Calculated properties

According to HSE, monoclinic C<sub>14</sub>H<sub>10</sub> (space group P2<sub>1</sub>, no. 4) has a calculated direct gap E<sub>g</sub>^dir of 3.57 eV and a calculated band-gap energy (incl. SOC) of 3.57 eV.
According to r²SCAN, tetragonal Cu<sub>2</sub>Au<sub>6</sub>Ga (space group P4<sub>2</sub>/mnm, no. 136) has a n(Ga 4p) per atom summed over filled states of 2.6 and an occupied Ga 4p band centre relative to E<sub>F</sub> of -4.64 eV.
According to HSE06+BSE, monoclinic C<sub>3</sub>H<sub>9</sub>ClSi (space group P2<sub>1</sub>/m, no. 11) has an E<sub>B</sub> of the lowest-lying direct exciton of 1.515 eV, a lowest bright exciton energy of 6.139 eV and a n at 589 nm including e–h interaction of 1.647.
According to r²SCAN+rVV10, Ti<sub>5</sub>Si<sub>3</sub> (10-10)/cubic GeTe (110) (remark: this method failed a lab check: work of separation) has an interface separation energy of 2.89 J/m^2.
According to r²SCAN, monoclinic Mg<sub>7</sub>Al<sub>3</sub> (space group C2/m, no. 12) has a density of electronic states at ε<sub>F</sub> of 0.36 per eV per atom.
At the HSE level, KLi2As (space group Pmmn) shows a calculated E<sub>gap</sub> of 1.4 eV.
At the r²SCAN level, cubic Er<sub>3</sub>AlC (space group Pm-3m, no. 221) (remark: 4f levels left out) shows a calculated E<sub>gap</sub> of 0.0 eV.
At the r²SCAN level, monoclinic TiB<sub>3</sub>N<sub>4</sub> (space group Pm, no. 6) shows a lowest optical-branch frequency at the BZ center (negative for an imaginary mode) of 203.7 cm⁻¹.
At the TPSS level, Pd2CuSn (space group Pmmm) shows a DOS near E<sub>F</sub> (about ±0.4 eV) of 0.458 states/eV per atom.
At the r²SCAN level, rhombohedral NbP<sub>6</sub>O<sub>12</sub> (space group R-3, no. 148) (ε<sub>biax</sub> = +2.4% in the (0001) plane) shows a DOS near E<sub>F</sub> (about ±0.4 eV) of 0.283 states/eV per atom.
At the r²SCAN+U level, triclinic ZnVO<sub>3</sub> (space group P-1, no. 2) shows a 300 K effective density of valence-band states N<sub>V</sub> of 3.6e+20 per cm³, a valence-band separation E<sub>v1</sub> − E<sub>v2</sub> within the VBM spin channel of 0.26 eV and a magnitude of the VBM offset between spin channels of 1.87 eV.
According to r²SCAN+rVV10 with HSE06 band edges, a selenium vacancy in rhombohedral Bi<sub>3</sub>InSe<sub>6</sub> (space group R3m, no. 160) (3a site at (0, 0, 0.41)) (remark: further charges may be stable) has a ZPL energy for hole capture by the 0 charge state of 0.52 eV, a d<sub>FC</sub> (hole capture, initial charge state 0) of 0.32 eV, a mean phonon energy ħω for hole capture at q = 0 of 11 meV, a lower-bound estimate of the Huang–Rhys parameter S for hole trapping in charge state 0 of 30.1 and a classical barrier for nonradiative hole capture in charge state 0 of 0.03 eV.
According to PET-OMat-S (machine-learned potential), orthorhombic ordered MgGe<sub>0.5</sub>Si<sub>0.5</sub> (space group Amm2, no. 38) has a lowest optical-branch frequency at the BZ center (negative for an imaginary mode) of -33.38 cm⁻¹.
At the r²SCAN+rVV10 with HSE06 band edges level, an oxygen-for-arsenic substitution in tetragonal MgBeSn<sub>2</sub>As<sub>4</sub> (space group I-4, no. 82) shows a zero-phonon line energy E<sub>ZPL</sub> for capture of an electron by the defect with charge 0 of 0.81 eV, a reorganization energy for electron capture by the q = 0 defect of 0.44 eV, an average vibrational quantum for electron capture by a centre of charge 0 of 24 meV, a lower-bound estimate of the Huang–Rhys parameter S for electron trapping in charge state 0 of 18.3 and a classical barrier for electron capture by multiphonon emission at a center of charge 0 of 0.07 eV.
At the r²SCAN+rVV10 level, BaSrTi<sub>2</sub>O<sub>6</sub> (100) [perovskite (110)]/rhombohedral BaTiO<sub>3</sub> (11-20) shows an interface separation energy of 2.82 J/m^2, a shortest interatomic distance across the interface of 2.09 Å and an interface dipole of -0.125 eV.
At the r²SCAN+rVV10 level, monoclinic Ta<sub>3</sub>Te<sub>4</sub>Se<sub>2</sub> (space group C2/m, no. 12) shows an average volume of tantalum atoms by Bader partitioning of 15.0 Å^3, an average volume of tellurium atoms by Bader partitioning of 31.9 Å^3 and an average volume of selenium atoms by Bader partitioning of 27.7 Å^3.
At the r²SCAN level, monoclinic K<sub>4</sub>P<sub>4</sub>O<sub>8</sub>N<sub>4</sub>H<sub>4</sub>·4H<sub>2</sub>O (space group P2<sub>1</sub>/c, no. 14) shows an O–H nearest-neighbor distance of 0.98 Å, a N–H nearest-neighbor distance of 1.02 Å, a P–O nearest-neighbor distance of 1.50 Å and a K–O nearest-neighbor distance of 2.68 Å.
According to GGA-PBEsol, BeGa2O4 (space group P21/m) (compare: mixture) has a DFT energy gap at the PBEsol level of 2.76 eV.
At the r²SCAN level, orthorhombic Fe<sub>3</sub>Ir<sub>5</sub> (space group Cmmm, no. 65) shows a ΔE<sub>f</sub> of -0.1 eV atom⁻¹.
At the GGA-PBEsol level, Ge3Si (space group Pmma) (-1.5% biaxial strain in the (010) plane) (remark: without LO-TO splitting) shows an ω<sub>max</sub>(Γ) of 400 cm⁻¹.
According to r²SCAN, monoclinic Sr<sub>2</sub>Bi<sub>2</sub>O<sub>2</sub>Se<sub>3</sub> (space group C2/m, no. 12) (at T = 600 K) has a 50% thermal conductivity accumulation frequency at 100 nm grain size of 44 cm⁻¹ and a 90% thermal conductivity accumulation frequency at 100 nm grain size of 323 cm⁻¹.
According to r²SCAN, bismuth iridate pyrochlore (remark: has imaginary modes; may be too low, without LO-TO splitting) has an upper limit of the phonon spectrum of 656 cm⁻¹.
At the GGA-PBEsol level, a silver-for-palladium substitution in orthorhombic Pd<sub>2</sub>B (space group Pnnm, no. 58) (1 of 16 replaced) shows a DOS near E<sub>F</sub> (about ±0.4 eV) of 0.261 states/eV per atom.
According to r²SCAN+rVV10, RbPbTbCl6 (space group P-31c) has a ΔE(VB1–VB2) of 0.00 eV.
At the r²SCAN level, Nd3InC (space group Pm-3m) shows a bulk elastic modulus of 67 GPa.
At the r²SCAN level, tetragonal Sc<sub>2</sub>Mg (space group I4/mmm, no. 139) shows an unscreened free-electron (Drude) plasma energy of 3.33 eV, a smallest principal value of unscreened ħω_p of 2.64 eV, a lowest bulk plasmon energy of 12.37 eV, a negative of the ratio of the real to the imaginary part of the permittivity at 633 nm of 0.11, a solar absorptance of an opaque sample of 41 % and a VLT (10 nm film) of 26 %.
At the HSE level, monoclinic barium indium oxide (space group C2/c, no. 15) shows a calculated direct gap E<sub>g</sub>^dir of 2.07 eV and a calculated band-gap energy (incl. SOC) of 2.07 eV. As measured, Ba2In2O5 (Ima2) has an optical gap of 2.94 eV (at an unstated temperature, by diffuse reflectance spectroscopy, on a polycrystal).
According to r²SCAN, the (210) surface plane of orthorhombic Pd<sub>2</sub>In (space group Pnma, no. 62) (terminated by PdIn over Pd) has a work function φ of 4.6 eV.
According to r²SCAN, orthorhombic Y<sub>5</sub>Pt<sub>6</sub> (space group Cmmm, no. 65) has a theoretical density of 11.1 g/cm³.
At the r²SCAN level, Sc2PtPdGa4 (space group Amm2) shows a unit cell dimension a of 6.485 Å, a lattice parameter b of 4.239 Å, a c of 9.783 Å, a theoretical density of 8.278 g/cm³, a mean NN distance of 2.615 Å and a shortest interatomic distance of 2.547 Å.
According to GGA-PBEsol, Pt2In3 (space group P-3m1) has a V/N of 20 Å³ per atom.
According to GGA-PBEsol, TlSr2NbO6 (space group P21/c) has a total magnetic moment per atom of 0.0 μB per atom.